Computed values

SnAu<sub>2</sub>Cu<sub>3</sub> (C2/m), (010)-plane biaxial strain: -3%, cell clamped out of plane; PET-OMAD-S (machine-learned potential); lowest zone-center optical phonon frequency (negative if imaginary) 84.93 1/cm
kesterite ZnAg<sub>2</sub>SiS<sub>4</sub>, uniaxial strain ∥ [110]: +1.6%; SCAN+rVV10; computed band gap 1.95 eV [experiment: unstrained ZnAg2SiS4 (Pc): optical gap = 3.28 eV (at an unstated temperature, by diffuse reflectance spectroscopy)]
CuPdAsS (P4/nmm); DFT-PBEsol; lowest zone-center optical phonon frequency (negative if imaginary) 31.34 1/cm
Sn<sub>4</sub>Mg<sub>2</sub>Ba (Immm); DFT-r2SCAN; per-atom electron population of the occupied Ba(5p) states 6.0; occupied Ba 5p band center relative to the Fermi level -14.35 eV; per-atom electron population of the occupied Sn(5s) states 1.7; occupied Sn 5s band center relative to the Fermi level -7.22 eV; per-atom electron population of the occupied Sn(5p) states 3.3; occupied Sn 5p band center relative to the Fermi level -2.46 eV
PdRh<sub>5</sub>Hf<sub>6</sub> (Immm); DFT-r2SCAN; wavelength of the dip in reflectivity 480 nm; dip reflectivity R<sub>dip</sub> 29 %
Na4CrV3O8 (C2/m); r²SCAN+U; electron DOS mass m<sub>de</sub> 1.8 m_0; effective density of states at the conduction band edge at 300 K 6.3e+19 cm⁻³; gap to the next-higher conduction band in the same spin channel 0.43 eV; energy offset to the CBM of the other spin channel 0.23 eV; valence-band hole effective mass 3.5 m_0; hole DOS effective mass 3.1 m_0
ordered MnPd<sub>2</sub>Si<sub>0.5</sub>Ge<sub>0.5</sub> (Amm2), alternating spin-up and spin-down (100) planes; DFT-PBEsol; DOS near E<sub>F</sub> (about ±0.4 eV) 0.461 states/eV per atom; maximum spin magnetic moment on a single atom 3.770 Bohr magnetons; energy relative to the FM-initialized state 6.00 meV per Mn atom
Zn<sub>2</sub>Rh<sub>3</sub>Zr<sub>2</sub> (C2/m); DFT-r2SCAN; CIELAB lightness L* 75; a* value 3; b* 4; colour coordinate C* (CIELAB) 5
PtBaSO<sub>6</sub> (P312); DFT-r2SCAN; lowest zone-center optical phonon frequency (negative if imaginary) 91.97 1/cm; relative permittivity ε<sub>r</sub> (electronic contribution, averaged over directions) 4.294; n<sub>avg</sub> (long-wavelength limit, mean over directions) 2.072; extraordinary minus ordinary refractive index -0.408
SnIn<sub>2</sub>CaO<sub>6</sub> (R3); DFT-r2SCAN; mean Ca Bader volume 11.6 Å3; mean In Bader volume 12.2 Å3; mean Sn Bader volume 10.4 Å3; mean O Bader volume 14.0 Å3
TiTaO3 (Pmmn); r²SCAN+U; computed band gap 0.34 eV
Sr4Sb3 (I-43d); r²SCAN+rVV10; shortest Sr–Sb bond length 3.33 angstrom
Rh<sub>2</sub>CoHf<sub>3</sub> (P4/mmm); DFT-r2SCAN (remark: metallic, and in good metals electrons carry most of the heat); Pugh's ratio B/G 3.09; longitudinal acoustic velocity 4.38 km/s; shear wave velocity 2.08 km/s; average acoustic velocity 2.34 km/s; Debye temperature 272 K; minimal lattice thermal conductivity (k<sub>min</sub>) 0.72 W m-1 K-1
In<sub>2</sub>Ba<sub>3</sub>O<sub>5</sub>Te (P4/mmm); r²SCAN shifted to the HSE06 gap; refractive index extrapolated to infinite wavelength 2.24; ion-clamped dielectric constant 5.03; refractive index at a wavelength of 589 nm 2.41; optical birefringence (λ → ∞) 0.071; birefringence Δn at 589 nm 0.281; E<sub>onset</sub> (direct absorption, α = 1/μm) 2.00 eV
ScInN2 (C2/c), C substituting for N (next to 3 In and 3 Sc), 1 in 16; MACE-MPA-0 (machine-learned potential); substitution energy E<sub>sub</sub> 2.57 eV
Au<sub>2</sub>RhMg<sub>8</sub> (C2/m); DFT-r2SCAN; mean Mg Bader volume 7.3 Å3; mean Rh Bader volume 55.4 Å3; mean Au Bader volume 47.4 Å3
VAgP<sub>2</sub>Se<sub>6</sub> (P1); r²SCAN+rVV10; mean atomic spin moment of vanadium including its induced spin density 2 Bohr magnetons
LaBa<sub>2</sub>SbO<sub>6</sub> (R-3); r²SCAN shifted to the HSE06 gap; E<sub>onset</sub> (direct absorption, α = 1/μm) 6.26 eV; computed absorption onset relative to the band gap 0.40 eV; E<sub>onset</sub> (direct absorption, α = 10/μm) 6.55 eV; α at 589 nm (direct transitions only) 0.00 per μm; ideal solar cell efficiency η (thickness L = 0.5 μm, direct absorption) 0.0 %
Hf2Ni2Be15 (R-3m); DFT-r2SCAN; CIELAB lightness L* 80; a* value 2; b* 8; colour coordinate C* (CIELAB) 9
Si<sub>2</sub>Ge<sub>3</sub>C (Imm2), at 20 GPa; LAK; atomic volume 16.0 Å^3/atom
Be<sub>2</sub>Hf (P6/mmm); DFT-r2SCAN; net magnetization 0.00 Bohr magnetons per atom
C<sub>16</sub>H<sub>10</sub>F<sub>4</sub>O<sub>2</sub>S<sub>2</sub> (C2/c); r²SCAN+rVV10; average C Bader charge 0.23 e; average H Bader charge 0.09 e; average O Bader charge -1.18 e; average S Bader charge 0.30 e; average F Bader charge -0.68 e
Ni<sub>21</sub>Lu<sub>2</sub>B<sub>6</sub> (Fm-3m); DFT-r2SCAN; Lu 5d contribution to N(E<sub>F</sub>) in states per eV per Lu atom 0.20; Lu 4f contribution to N(E<sub>F</sub>) in states per eV per Lu atom 0.003; Ni 3d contribution to N(E<sub>F</sub>) in states per eV per Ni atom 0.57; B 2p contribution to N(E<sub>F</sub>) in states per eV per B atom 0.18
GaPt<sub>3</sub>Y<sub>2</sub>Ge<sub>4</sub> (P-4m2); DFT-r2SCAN; DOS at the Fermi level 0.24 per eV per atom
SnAlZn<sub>2</sub>Rh<sub>4</sub> (P4/mmm); DFT-r2SCAN; single-crystal elastic constant C11 332 GPa; single-crystal elastic constant C12 118 GPa; single-crystal elastic constant C13 147 GPa; single-crystal elastic constant C33 311 GPa; single-crystal elastic constant C44 107 GPa; single-crystal elastic constant C66 81.4 GPa
cubic Ar (110) deposited on cubic GaN (110); r²SCAN+rVV10 with HSE06 band edges; valence band discontinuity ΔE<sub>v</sub> (positive if higher in Ar) -4.71 eV; conduction band discontinuity ΔE<sub>c</sub> (positive if higher in Ar) 2.70 eV
Pt<sub>3</sub>AlTa (Cmcm), using the TaAlRu<sub>3</sub> cell parameters; SevenNet-0 (machine-learned potential); lowest zone-center optical phonon frequency (negative if imaginary) -53.11 1/cm
Sr2AuP (P21/m); r²SCAN+rVV10; computed smallest direct gap including spin–orbit coupling (SOC) 0.96 eV
Ca<sub>2</sub>SrAs<sub>2</sub> (P-3m1), T = 300 K; r²SCAN+rVV10; percentage ratio of third-order to harmonic forces under classical thermal sampling 18; 4ph percentage of the scattering rate of heat-carrying modes 9; coherence contribution to lattice thermal conductivity in percent 2
W5Mo3 (Im-3m); DFT-HSE06; computed band gap 0.00 eV
TiAu2Sn (P4/mmm); DFT-PBEsol; lowest zone-center optical phonon frequency (negative if imaginary) 38.97 1/cm; basal-plane resistivity due to electron-phonon scattering at 300 K 34.54 micro-ohm cm; phonon contribution to the c-axis resistivity at 300 K 23.53 micro-ohm cm; electron-phonon interaction constant lambda 0.417; 300 K electron mean free path 4.352 nm
Sr6Al3GaAs8 (P1); DFT-PBEsol; computed band gap 0.99 eV